| crystal | space group | case | functional | remark | result | expt. |
|---|---|---|---|---|---|---|
| Sr2Ru2Rh3B4 | Fmmm | - | DFT (PBEsol) | - | formation enthalpy -0.46 eV atom⁻¹ | - |
| rutile tin(IV) oxide | P42/mnm | -0.8% biaxial strain parallel to (001) | PBE+rVV10L | - | CBM effective mass 0.18 m_e | unstrained SnO2 (P42/mnm): electron mass = 0.3 m_e (density-of-states) |
| CaGa3 | Pm-3m | wavelength: 633, thickness: 10 | DFT (PBEsol) | - | C*ab 1; solar-weighted absorptance of a planar surface 17 %; T_vis (10 nm film) 18 %; width of the photon-energy range with indefinite permittivity 0.00 eV | - |
| O3-NaRhO2 | R-3m | - | PET-OMAD-S (machine-learned potential) | - | modulus of rigidity (Hill average) 67.67 GPa; Young's modulus E in the Hill approximation 171.8 GPa; elastic modulus C11 270.6 GPa; elastic modulus C12 97.93 GPa; elastic modulus C13 70.71 GPa; elastic modulus C33 152.0 GPa | - |
| Sb2Te | C2/c | - | hybrid DFT (HSE06) | - | calculated E_gap 0.00 eV | - |
| GdMnRuH6 | F-43m | - | DFT (r2SCAN) | - | total magnetic moment per atom 0.33 μB/atom | - |
| NaBiSe2 | R-3m | - | rSCAN | doubtful | hole effective mass (harmonic mean over directions) 0.698 m_e | - |
| dibarium nitride | R-3m | +1.2% biaxial strain parallel to (0001) | DFT (PBEsol) | - | mean atomic volume 33.9 Å³/atom | unstrained Ba2N (R-3m): volume = 35.03 Å³/atom (293 K, diffraction) |
| Li2Ta2CN2 | P63mc | without spin polarization | DFT (r2SCAN) | - | formation enthalpy -0.96 eV atom⁻¹ | - |
| caesium tetrachloroferrate(III) | Cmcm | - | r²SCAN+U+rVV10 | - | largest local moment 3.96 Bohr magnetons; net magnetization 0.00 T; E(lowest non-FM order) − E(FM) -197 meV per magnetic atom | - |
| scheelite-type sodium metaperiodate | - | - | hybrid DFT (HSE06) | - | calculated Eg^dir 3.94 eV | - |
| TiMoN2 | P-6m2 | - | DFT (LDA) | - | mean density of states in a window of roughly ±0.2 eV centred on EF 0.351 states/eV per atom; mean Fermi speed 2.077 10⁵ m/s | - |
| Ag3YCl6 | R-3 | - | DFT (r2SCAN) | - | static dielectric constant κ 9.1 | - |
| InGaSe2 | R3m | - | rev-vdW-DF2 | - | lowest zone-center optical phonon frequency (negative if imaginary) 43.35 cm^-1 | - |
| IrCuIn2 | P4/mmm | - | DFT (PBEsol) | - | mean density of states in a window of roughly ±0.2 eV centred on EF 0.528 states/eV per atom; mean Fermi speed 4.397 10⁵ m/s; orientationally averaged unscreened plasma frequency 4.763 eV; unscreened plasma energy in the basal plane 4.813 eV; c-axis unscreened plasma energy 4.662 eV; directionally averaged resistivity–mean free path product 12.65 10⁻¹⁶ Ω m² | - |
| Ti2MoTc | Fm-3m | - | DFT (PBEsol) | - | line resistivity at 8 nm linewidth and 300 K (square cross-section) 21.0 uOhm cm | - |